Calculated properties

[HSE06 + SOC] orthorhombic rhodium selenide Rh2Se3 (Pbcn): undoped carriers of each sign (300 K) = 4.4e+17 per cm³, undoped carriers of each sign (600 K) = 8.1e+18 per cm³, undoped carriers of each sign (900 K) = 3.2e+19 per cm³
[MACE-MPA-0 (machine-learned potential)] tetragonal VAu6Ni intermetallic (P4/mmm): shear modulus (Hill average) = 31.19 GPa, Young's modulus (Hill average) = 86.63 GPa, highest zone-centre vibration of the computed cell = 156.1 cm⁻¹, Poisson's ratio (Hill average) = 0.389, longitudinal speed of sound in a polycrystal = 3.284 km/s, transverse speed of sound in a polycrystal = 1.401 km/s
[r2SCAN with the coupling to phonons] orthorhombic titanium molybdenum boride TiMoB (Cmcm): Sommerfeld coefficient γ in r2SCAN, with any correction for spin-orbit coupling = 4.27 mJ/(mol K²)
[r2SCAN+rVV10] monoclinic zinc molybdenum oxide ZnMoO4 (C2/c): quadrupole coupling size (Mo) = 6.58 MHz, highest NQR line (Mo) = 1.83 MHz
[DFT-r2SCAN] orthorhombic LaAgAl2 intermetallic (Cmcm): energy of formation = -0.4 eV per atom
[r2SCAN+rVV10] monoclinic cesium strontium cadmium sulfide Cs2SrCd2S4 (C2/m): nearest neighbours (Cd–S) = 2.47 Å, nearest neighbours (Sr–S) = 2.97 Å, nearest neighbours (Cs–S) = 3.58 Å
[DFT-r2SCAN] tetragonal hafnium gallium antimonide Hf4GaSb (P4/mcc): states at Fermi level with spin-orbit coupling = 0.40 per eV per atom
[AM05] fluorite UO2: volume = 13 Å³ per atom [experiment: volume = 13.63 Å³/atom (diffraction)]
[r2SCAN+rVV10] monoclinic C5H10N2O6 (P2_1): distance to the next valence band = 0.00 eV
[r2SCAN with HSE06 band edges] a-HfO2 with a crystalline OsPd metal gate (remark: a learned potential made the glass; doubtful): hole barrier = 3.178 eV
[HSE06 + SOC] BaLaAgSeS2 (Cmcm), electrons: Seebeck coefficient at 900 K (doping 1e+18 per cm³) = -616 μV/K, Seebeck coefficient at 900 K (doping 1e+19 per cm³) = -418 μV/K, Seebeck coefficient at 900 K (doping 1e+20 per cm³) = -226 μV/K, Seebeck coefficient at 900 K (doping 1e+21 per cm³) = -75 μV/K
[r2SCAN+rVV10] Pa2SI8 (C2/m): field gradient Vzz (Pa) = 14.5 ×10²¹ V/m², field gradient's asymmetry (Pa) = 0.89, field gradient Vzz (S) = -1.90 ×10²¹ V/m², field gradient's asymmetry (S) = 0.98, quadrupole coupling size (S) = 3.18 MHz, highest NQR line (S) = 1.83 MHz
[r2SCAN+rVV10] KCdPuTe3 (Cmcm): electron mass (along c) = 1.9 m_e, electron mass (along a) = 6.6 m_e
[DFT-r2SCAN] monoclinic barium titanium oxide Ba2Ti3O8 (C2/m): energy of formation = -3.3 eV per atom
[r2SCAN + SOC] ZrBr (R-3m), holes (remark: The undoped crystal's own electrons and holes change the coefficient by 10 μV/K or more up to 10²⁰ per cm³ at 300 K, up to 10²⁰ at 600 K and up to 10²⁰ at 900 K, and the second set's often at heavier doping and lower temperature too. Those values, of which some even have their sign reversed, hang on the gap, and on giving electrons and holes the same relaxation time. r2SCAN usually makes a gap too narrow. HSE06 gives these bands a gap of 0.13 eV): highest power factor over relaxation time (300 K) = 3.2 ×10¹⁰ W/(m K² s), highest power factor over relaxation time (600 K) = 4.1 ×10¹⁰ W/(m K² s), highest power factor over relaxation time (900 K) = 4.7 ×10¹⁰ W/(m K² s)
[r2SCAN+rVV10 with HSE06 band edges] monoclinic Ba2GaGeN (P2_1/m), erbium substituting for barium (Er_Ba), 2e site (0.2, 0.25, 0.96) (remark: 4f levels left out): transition level above valence band (+1/0) = 0.37 eV, transition level below conduction band (+1/0) = 0.01 eV